Crystal, Space group, Case, Theory, Result, experimental value
tetragonal GeSiC2, P-4m2, under uniaxial strain of +1% in the [001] direction, mBJ+SOC, harmonic average of the effective mass of holes over crystal directions 0.440 m_e, -
hexagonal Ni3Na2As3, P-6m2, -, r2SCAN+rVV10, formation energy from the elements -0.35 eV atom⁻¹, -
CoMnVO5, C2/c, -, r2SCAN+U, density ρ 4.24 g/cc, -
FeOCl-type zirconium nitride bromide, -, -, r2SCAN+rVV10, energy barrier for interlayer sliding 4.23 meV Å⁻²; sliding barrier ΔE_slide (larger value if there are two inequivalent gaps) 4.23 meV Å⁻², -
rock-salt KCl, Fm-3m, -, PBEsol, density ρ 2.029 g/cc; ⟨dNN⟩ 3.124 Å; a-axis length 6.249 Å; avg. NN distance at the K site (6 neighbors) 3.124 Å, "density = 1.98 g/cm³ (sylvine), a = 6.29 Å (face-centered cubic, powder)"
tetragonal RhBaH2, P4/mmm, -, r2SCAN+rVV10, V/N 14.4 Å³/atom, -
cubic Re3Ta, Pm-3m, treated as non-magnetic, r2SCAN, bulk modulus B0 330 GPa, -
trigonal Zr2Mg2S5, P-3m1, -, r2SCAN, theoretical electronic band gap 0.00 eV, -
hexagonal SnFe3, -, -, r2SCAN, current spin polarization 74 %; minimum plasma energy ħω_p over all directions 4.94 eV; maximum plasma frequency over all directions 5.51 eV; resistivity scaling figure of merit ρ0 × λ 12.0 10⁻¹⁶ Ω m²; best-axis ρλ product 10.0 10⁻¹⁶ Ω m²; ρλ along the worst axis 13.3 10⁻¹⁶ Ω m², -
tetragonal TiSrN2, P4/nmm, -, r2SCAN, r2SCAN electronic dielectric constant 7.24, -
tetragonal hafnium oxide, P4_2/nmc, -0.8% isotropic strain within the (001) plane, PBEsol, ε∞ (isotropic average) 5.129, unstrained HfO2 (phase not stated): electronic permittivity = 4 (refractive index squared)
hexagonal Pt2LiS3, P6_3mc, -, HSE06 with spin-orbit coupling, theoretical electronic band gap 1.98 eV, -
monoclinic HfInCl4F, C2/m, -, r2SCAN+rVV10, density ρ 4.33 g/cc; ΔE vs. competing phases 25 meV atom⁻¹; cohesive energy per atom 4.41 eV atom⁻¹, -
ZnC4O4, I-4, -, r2SCAN+rVV10, formation energy from the elements -0.74 eV atom⁻¹, -
Pd2As, P-62m, no spin, r2SCAN+rVV10, shear modulus 18 GPa; Young's modulus 51 GPa, -
Ba2CuO2Br, R-3m, -, PBEsol, formation energy from the elements -2.14 eV atom⁻¹, -
ScBi3O6, P-3m1, -, HSEsol, theoretical electronic band gap 1.81 eV, -
tetragonal Pb4RhCs, I4/mcm, -, r2SCAN, density ρ 8.51 g/cc; ΔE vs. competing phases 0 meV atom⁻¹; cohesive energy per atom 3.14 eV atom⁻¹; density of states at the Fermi energy 0.19 per eV per atom, -
trigonal MoHfSi, P3m1, -, r2SCAN, formation energy from the elements -0.08 eV atom⁻¹, -
Mg2C3, Pnnm, -, r2SCAN, density ρ 2.24 g/cc; ΔE vs. competing phases 59 meV atom⁻¹; cohesive energy per atom 5.19 eV atom⁻¹, density = 2.204 g/cm³ (X-ray)
orthorhombic GaFe3O6, Ima2, -, r2SCAN+U, magnetization M 1.00 Bohr magnetons per atom, -
Li2CaSnS4, I-42m, -, "PBEsol, for one domain at 0 K", magnitude of the longitudinal piezoelectric coefficient d33 along c 0.0 pC/N, -
Li7Mn5As6, C222, -, PBE, density ρ 4.05 g/cc; ΔE vs. competing phases 43 meV atom⁻¹; cohesive energy per atom 3.14 eV atom⁻¹; density of states at the Fermi energy 0.35 per eV per atom, -
YScAlN3, P3m1, -, PBEsol, C33 428.4 GPa; C44 124.4 GPa; Poisson's ratio (Voigt–Reuss–Hill average) 0.249; longitudinal sound velocity vl (polycrystalline) 8.561 km/s; aggregate shear-wave velocity VS 4.951 km/s; Debye temperature from elastic wave velocities 730.5 K, -
orthorhombic cesium peroxide, Immm, -, PBEsol, V/N 25.4 Å³/atom, volume = 26.11 Å³/atom (diffraction)
NiAs-type scandium monotelluride, P6_3/mmc, under uniaxial strain of -1.2% in the [0001] direction, r2SCAN, min. optical phonon freq. at Γ (imag. as negative) 120.5 cm-1, -
YAl2Ge2, P-3m1, -, r2SCAN, V/N 20.6 Å³/atom, volume = 20.52 Å³/atom (diffraction)
orthorhombic antimony trioxide, Iba2, -, HSE06, theoretical direct gap Eg^dir 3.32 eV, "Sb2O3 (Pccn): optical gap = 3.32 eV (taking the transition as direct, at an unstated temperature, by diffuse reflectance, on a powder)"
cubic Tc4ZrSc, F-43m, -, r2SCAN with the coupling to phonons, r2SCAN Sommerfeld coefficient 41.94 mJ/(mol K²), -
RbBiS2, R-3m, -, LDA, theoretical smallest valence-to-conduction band gap at the same k-point 1.587 eV, -
ε-dititanium nitride, P4_2/mnm, "(001) biaxial strain, ε∥ = +3.6%, ε⊥ = 0", PBEsol, room-temperature resistivity 29.7 micro-ohm cm, -
"2-nm TiN containing (Al, O) co-doped Σ5(210) grain boundaries", -, -, "VASP (PBEsol), unrelaxed", log₁₀ of the time to failure in hours -0.11; solution energy of copper 0.466 eV; energy barrier for Cu migration 0.980 eV; interfacial energy of the grain boundary 1.31 J m-2, -